DFT results

crystal  space group  theory  result  experiment
Cs<sub>2</sub>BeGeTe<sub>4</sub>  C2/c, monoclinic  Boltzmann equation in r2SCAN+rVV10  fractional contribution of intermode tunnelling to κ<sub>ph</sub> at room temperature from the phonon Boltzmann equation in r2SCAN 24.72 %; max/min LTC anisotropy at room temperature (DFT-r2SCAN + BTE) 2.53; r2SCAN BTE phonon thermal conductivity κ<sub>ph</sub> in the direction of poorest heat conduction at room temperature 0.26 W m-1 K-1; r2SCAN BTE mode-averaged phonon linewidth normalized by frequency at room temperature 2.82 %; average κ<sub>lat</sub> (r2SCAN+vdW, 300 K) 0.52 W m-1 K-1  -
Na<sub>4</sub>TeO<sub>5</sub>  P-1, triclinic  Boltzmann equation in r2SCAN  fractional contribution of intermode tunnelling to κ<sub>ph</sub> at room temperature from the phonon Boltzmann equation in r2SCAN 34.38 %; ratio of the largest to the smallest principal lattice thermal conductivity at room temperature calculated with r2SCAN 1.16; lowest directional κ<sub>L</sub> at room temperature (r2SCAN) 1.23 W m-1 K-1; mode-averaged phonon linewidth normalized by frequency at room temperature with the r2SCAN meta-GGA 5.6 %; directionally averaged lattice thermal conductivity κ<sub>L</sub> at room temperature from the r2SCAN phonon BTE 1.31 W m-1 K-1  -
sphalerite-type cadmium selenide  -  Boltzmann equation in r2SCAN+rVV10  fractional contribution of intermode tunnelling to κ<sub>ph</sub> at room temperature from the phonon Boltzmann equation in r2SCAN 2.07 %; max/min LTC anisotropy at room temperature (DFT-r2SCAN + BTE) 1.00; r2SCAN BTE phonon thermal conductivity κ<sub>ph</sub> in the direction of poorest heat conduction at room temperature 7.09 W m-1 K-1; r2SCAN BTE mode-averaged phonon linewidth normalized by frequency at room temperature 2.57 %; directionally averaged lattice thermal conductivity κ<sub>L</sub> at room temperature from the r2SCAN phonon BTE 7.09 W m-1 K-1  CdSe (hexagonal, P63mc): thermal conductivity = 0.09 W/(cm K), or 9 W/(m K)
orthorhombic calcium zirconate  Pnma, orthorhombic  Boltzmann equation in r2SCAN  fractional contribution of intermode tunnelling to κ<sub>ph</sub> at room temperature from the phonon Boltzmann equation in r2SCAN 15.44 %; max/min LTC anisotropy at room temperature (DFT-r2SCAN + BTE) 1.17; lowest directional κ<sub>L</sub> at room temperature (r2SCAN) 3.96 W m-1 K-1; r2SCAN BTE mode-averaged phonon linewidth normalized by frequency at room temperature 2.85 %; directionally averaged lattice thermal conductivity κ<sub>L</sub> at room temperature from the r2SCAN phonon BTE 4.34 W m-1 K-1  thermal conductivity = 4.6 W/(m K) (commercial dielectric ceramic grade)
Th<sub>6</sub>PtC<sub>4</sub> (thorium platinum carbide)  Cmcm, orthorhombic  Boltzmann equation in r2SCAN+rVV10  fractional contribution of intermode tunnelling to κ<sub>ph</sub> at room temperature from the phonon Boltzmann equation in r2SCAN 8.18 %; r2SCAN BTE mode-averaged phonon linewidth normalized by frequency at room temperature 2.21 %  -
K<sub>2</sub>ZnTe<sub>2</sub> (potassium zinc telluride)  Ibam, orthorhombic  Boltzmann equation in r2SCAN+rVV10  fractional contribution of intermode tunnelling to κ<sub>ph</sub> at room temperature from the phonon Boltzmann equation in r2SCAN 8.19 %; max/min LTC anisotropy at room temperature (DFT-r2SCAN + BTE) 2.14; r2SCAN BTE phonon thermal conductivity κ<sub>ph</sub> in the direction of poorest heat conduction at room temperature 0.76 W m-1 K-1; r2SCAN BTE mode-averaged phonon linewidth normalized by frequency at room temperature 3.18 %; directionally averaged lattice thermal conductivity κ<sub>L</sub> at room temperature from the r2SCAN phonon BTE 1.12 W m-1 K-1; mean phonon thermal conductivity κ<sub>ph</sub> at room temperature and 20 nm grain size calculated using r2SCAN with van der Waals corrections 0.597 W m-1 K-1  -
Y<sub>3</sub>GaO<sub>6</sub> (yttrium gallium oxide)  Cmc2<sub>1</sub>, orthorhombic  Boltzmann equation in r2SCAN  fractional contribution of intermode tunnelling to κ<sub>ph</sub> at room temperature from the phonon Boltzmann equation in r2SCAN 7.71 %; max/min LTC anisotropy at room temperature (DFT-r2SCAN + BTE) 1.66; lowest directional κ<sub>L</sub> at room temperature (r2SCAN) 4.38 W m-1 K-1; r2SCAN BTE mode-averaged phonon linewidth normalized by frequency at room temperature 1.80 %; directionally averaged lattice thermal conductivity κ<sub>L</sub> at room temperature from the r2SCAN phonon BTE 5.75 W m-1 K-1  -
Ga<sub>4</sub>SbAs<sub>3</sub>  P-43m, cubic  Boltzmann equation in r2SCAN+rVV10  fractional contribution of intermode tunnelling to κ<sub>ph</sub> at room temperature from the phonon Boltzmann equation in r2SCAN 0.62 %; max/min LTC anisotropy at room temperature (DFT-r2SCAN + BTE) 1.00; r2SCAN BTE phonon thermal conductivity κ<sub>ph</sub> in the direction of poorest heat conduction at room temperature 28.70 W m-1 K-1; r2SCAN BTE mode-averaged phonon linewidth normalized by frequency at room temperature 0.58 %; directionally averaged lattice thermal conductivity κ<sub>L</sub> at room temperature from the r2SCAN phonon BTE 28.70 W m-1 K-1  -
CuMg<sub>2</sub>InS<sub>4</sub> (copper magnesium indium sulfide)  I-42m, tetragonal  Boltzmann equation in r2SCAN+rVV10  fractional contribution of intermode tunnelling to κ<sub>ph</sub> at room temperature from the phonon Boltzmann equation in r2SCAN 1.91 %; max/min LTC anisotropy at room temperature (DFT-r2SCAN + BTE) 1.32; r2SCAN BTE phonon thermal conductivity κ<sub>ph</sub> in the direction of poorest heat conduction at room temperature 7.09 W m-1 K-1; r2SCAN BTE mode-averaged phonon linewidth normalized by frequency at room temperature 2.15 %; directionally averaged lattice thermal conductivity κ<sub>L</sub> at room temperature from the r2SCAN phonon BTE 8.61 W m-1 K-1  -
AgCuInGaTe<sub>4</sub>  I-4, tetragonal  Boltzmann equation in r2SCAN  fractional contribution of intermode tunnelling to κ<sub>ph</sub> at room temperature from the phonon Boltzmann equation in r2SCAN 2.33 %; max/min LTC anisotropy at room temperature (DFT-r2SCAN + BTE) 1.08; r2SCAN BTE phonon thermal conductivity κ<sub>ph</sub> in the direction of poorest heat conduction at room temperature 3.43 W m-1 K-1; r2SCAN BTE mode-averaged phonon linewidth normalized by frequency at room temperature 2.08 %; r²SCAN-calculated mean κ<sub>ph</sub> at room temperature 3.6 W m-1 K-1  -
Ca<sub>3</sub>GdTe<sub>4</sub> (calcium gadolinium telluride)  Pmmm, orthorhombic  Boltzmann equation in r2SCAN  fractional contribution of intermode tunnelling to κ<sub>ph</sub> at room temperature from the phonon Boltzmann equation in r2SCAN 1.34 %; mode-averaged phonon linewidth normalized by frequency at room temperature with the r2SCAN meta-GGA 1.2 %  -
SrCa<sub>3</sub>O<sub>4</sub> (strontium calcium oxide)  Pm-3m, cubic  Boltzmann equation in r2SCAN  fractional contribution of intermode tunnelling to κ<sub>ph</sub> at room temperature from the phonon Boltzmann equation in r2SCAN 3.28 %; max/min LTC anisotropy at room temperature (DFT-r2SCAN + BTE) 1.00; r2SCAN BTE phonon thermal conductivity κ<sub>ph</sub> in the direction of poorest heat conduction at room temperature 10.97 W m-1 K-1; mode-averaged phonon linewidth normalized by frequency at room temperature with the r2SCAN meta-GGA 2.9 %; r²SCAN-calculated mean κ<sub>ph</sub> at room temperature 10.97 W m-1 K-1  -
tetragonal zircon BVO  -  Boltzmann equation in r2SCAN  fractional contribution of intermode tunnelling to κ<sub>ph</sub> at room temperature from the phonon Boltzmann equation in r2SCAN 23.21 %; max/min LTC anisotropy at room temperature (DFT-r2SCAN + BTE) 1.56; r2SCAN BTE phonon thermal conductivity κ<sub>ph</sub> in the direction of poorest heat conduction at room temperature 1.60 W m-1 K-1; r2SCAN BTE mode-averaged phonon linewidth normalized by frequency at room temperature 6.48 %; r²SCAN-calculated mean κ<sub>ph</sub> at room temperature 1.9 W m-1 K-1  BiVO4 (C2/c): thermal conductivity = 1.74 W/(m K) (polycrystal, 96% dense, 295 K, laser flash diffusivity with DSC heat capacity)
chalcopyrite zinc germanium phosphide  -  Boltzmann equation in r2SCAN  fractional contribution of intermode tunnelling to κ<sub>ph</sub> at room temperature from the phonon Boltzmann equation in r2SCAN 1.00 %; ratio of the largest to the smallest principal lattice thermal conductivity at room temperature calculated with r2SCAN 1; lowest directional κ<sub>L</sub> at room temperature (r2SCAN) 41.46 W m-1 K-1; mode-averaged phonon linewidth normalized by frequency at room temperature with the r2SCAN meta-GGA 0.7 %; directionally averaged lattice thermal conductivity κ<sub>L</sub> at room temperature from the r2SCAN phonon BTE 41.46 W m-1 K-1  thermal conductivity = 36 W/(m K) (chalcopyrite, single crystal)
CuIn<sub>3</sub>Se<sub>5</sub> (copper indium selenide)  P1, triclinic  Boltzmann equation in r2SCAN+rVV10  fractional contribution of intermode tunnelling to κ<sub>ph</sub> at room temperature from the phonon Boltzmann equation in r2SCAN 2.56 %; max/min LTC anisotropy at room temperature (DFT-r2SCAN + BTE) 1.20; r2SCAN BTE phonon thermal conductivity κ<sub>ph</sub> in the direction of poorest heat conduction at room temperature 3.02 W m-1 K-1; r2SCAN BTE mode-averaged phonon linewidth normalized by frequency at room temperature 1.88 %; directionally averaged lattice thermal conductivity κ<sub>L</sub> at room temperature from the r2SCAN phonon BTE 3.27 W m-1 K-1; mean phonon thermal conductivity κ<sub>ph</sub> at room temperature and 20 nm grain size calculated using r2SCAN with van der Waals corrections 0.931 W m-1 K-1  -
Ta<sub>2</sub>Pt<sub>3</sub>Se<sub>8</sub> (tantalum platinum selenide)  Pbam, orthorhombic  Boltzmann equation in r2SCAN  fractional contribution of intermode tunnelling to κ<sub>ph</sub> at room temperature from the phonon Boltzmann equation in r2SCAN 1.17 %; max/min LTC anisotropy at room temperature (DFT-r2SCAN + BTE) 11.31; r2SCAN BTE phonon thermal conductivity κ<sub>ph</sub> in the direction of poorest heat conduction at room temperature 1.52 W m-1 K-1; r2SCAN BTE mode-averaged phonon linewidth normalized by frequency at room temperature 0.75 %; directionally averaged lattice thermal conductivity κ<sub>L</sub> at room temperature from the r2SCAN phonon BTE 6.93 W m-1 K-1  -
InAlN2  Pmc21  Boltzmann equation in r2SCAN  fractional contribution of intermode tunnelling to κ<sub>ph</sub> at room temperature from the phonon Boltzmann equation in r2SCAN 0.00 %; max/min LTC anisotropy at room temperature (DFT-r2SCAN + BTE) 1.56; lowest directional κ<sub>L</sub> at room temperature (r2SCAN) 62.6 W m-1 K-1; r2SCAN BTE mode-averaged phonon linewidth normalized by frequency at room temperature 0.40 %; directionally averaged lattice thermal conductivity κ<sub>L</sub> at room temperature from the r2SCAN phonon BTE 75.29 W m-1 K-1  -
hafnium diselenide  P-3m1, trigonal  Boltzmann equation in r2SCAN+rVV10  fractional contribution of intermode tunnelling to κ<sub>ph</sub> at room temperature from the phonon Boltzmann equation in r2SCAN 0.85 %; max/min LTC anisotropy at room temperature (DFT-r2SCAN + BTE) 5.25; r2SCAN BTE phonon thermal conductivity κ<sub>ph</sub> in the direction of poorest heat conduction at room temperature 2.16 W m-1 K-1; r2SCAN BTE mode-averaged phonon linewidth normalized by frequency at room temperature 2.76 %; directionally averaged lattice thermal conductivity κ<sub>L</sub> at room temperature from the r2SCAN phonon BTE 8.29 W m-1 K-1  -
Y2SnSe  I41/amd  Boltzmann equation in r2SCAN+rVV10  fractional contribution of intermode tunnelling to κ<sub>ph</sub> at room temperature from the phonon Boltzmann equation in r2SCAN 2.30 %; r2SCAN BTE mode-averaged phonon linewidth normalized by frequency at room temperature 0.63 %  -
LiNiMnO<sub>4</sub> (lithium nickel manganese oxide)  Imma, orthorhombic  Boltzmann equation in r2SCAN  fractional contribution of intermode tunnelling to κ<sub>ph</sub> at room temperature from the phonon Boltzmann equation in r2SCAN 1.62 %; mode-averaged phonon linewidth normalized by frequency at room temperature with the r2SCAN meta-GGA 0.8 %  -
CsRbInSb<sub>2</sub> (cesium rubidium indium antimonide)  Pnma, orthorhombic  Boltzmann equation in r2SCAN+rVV10  fractional contribution of intermode tunnelling to κ<sub>ph</sub> at room temperature from the phonon Boltzmann equation in r2SCAN 26.00 %; max/min LTC anisotropy at room temperature (DFT-r2SCAN + BTE) 1.44; r2SCAN BTE phonon thermal conductivity κ<sub>ph</sub> in the direction of poorest heat conduction at room temperature 0.28 W m-1 K-1; r2SCAN BTE mode-averaged phonon linewidth normalized by frequency at room temperature 2.90 %; average κ<sub>lat</sub> (r2SCAN+vdW, 300 K) 0.35 W m-1 K-1  -
Mg2BN2Br  C2/c  Boltzmann equation in r2SCAN  fractional contribution of intermode tunnelling to κ<sub>ph</sub> at room temperature from the phonon Boltzmann equation in r2SCAN 6.34 %; max/min LTC anisotropy at room temperature (DFT-r2SCAN + BTE) 1.18; r2SCAN BTE phonon thermal conductivity κ<sub>ph</sub> in the direction of poorest heat conduction at room temperature 4.07 W m-1 K-1; r2SCAN BTE mode-averaged phonon linewidth normalized by frequency at room temperature 1.93 %; directionally averaged lattice thermal conductivity κ<sub>L</sub> at room temperature from the r2SCAN phonon BTE 4.45 W m-1 K-1  -